First-principles data

[DFT-r2SCAN] rhombohedral magnesium cyanamide (#166): Fröhlich-model mass m* of valence-band holes = 1.5 m_e, electron Fröhlich mass = 1.0 m_e
[r2SCAN+U+rVV10] SnVBr4 (P2/m): Sn 5s PDOS per atom integrated over occupied states = 2.0, mean energy of the filled tin 5s states measured from the valence band edge = -5.77 eV, Sn 5p PDOS per atom integrated over occupied states = 1.5, V 3d PDOS per atom integrated over occupied states = 3.6, mean energy of the filled vanadium 3d states measured from the valence band edge = -1.29 eV, Br 4p PDOS per atom integrated over occupied states = 5.4
[HSEsol] monoclinic Al35MoN36 (#8): density = 3.44 g/cm^3, energy above the convex hull of competing phases = 51 meV atom⁻¹
[DFT-r2SCAN] cubic calcium titanate: volume = 11.4 Å³ per atom [experimental value: CaTiO3 (Pnma): volume 11.17 Å³/atom (298 K, diffraction)]
[TASK] orthorhombic BaZnSnS4 (#40): calculated smallest vertical gap minus fundamental gap at the TASK level = 0.19 eV
[DFT-r2SCAN] orthorhombic AlPd11Sn4 (#38), near configuration: shortest Al–Al distance = 3.121 Å
[MGGAC] tetragonal ordered Sc0.5Al0.5N (#123), -2.4% (001) biaxial strain: calculated minimum vertical band gap = 1.322 eV
[DFT-PBEsol] half-Heusler TiPtGe: lowest zone-centre optic mode frequency (negative when imaginary) = 199.3 cm^-1
[DFT-r2SCAN] orthorhombic Nb3V2Rh (#65): Vzz at the Rh nucleus = -2.82 ×10²¹ V/m², rhodium electric field gradient (EFG) asymmetry parameter = 0.74
[DFT-r2SCAN] YScS3 (Pnma): specific isochoric heat capacity cv at T = 298 K = 0.492 J/g·K
[DFT-r2SCAN] Au2Ag4In3Sn (Amm2): density of states within about 0.4 eV of the Fermi energy = 0.285 states/eV per atom
[BEEF-vdW] rhombohedral La2CCl (#166): ρ0λ within the basal plane = 15.80 10⁻¹⁶ Ω m², ρ0λ along c = 89.22 10⁻¹⁶ Ω m²
[DFT-r2SCAN] orthorhombic Cd2ZnS3 (#44): ΔE(VB1–VB2) = 0.00 eV
[r2SCAN with HSE06 band edges] rhombohedral Cs2LiAl3F12 (#166), F self-interstitial (F(i)), Δμ at the growth limit of lowest defect ΔHf: ΔHf (EF = E_VBM + Eg/2) = 0.67 eV
[DFT-r2SCAN] monoclinic Mg2In3Sn4 (#12): single-crystal elastic constant C46 = -16.9 GPa
[DFT-r2SCAN] rhombohedral CaHOF (#160), -0.8% (0001) biaxial strain: static k value = 5.1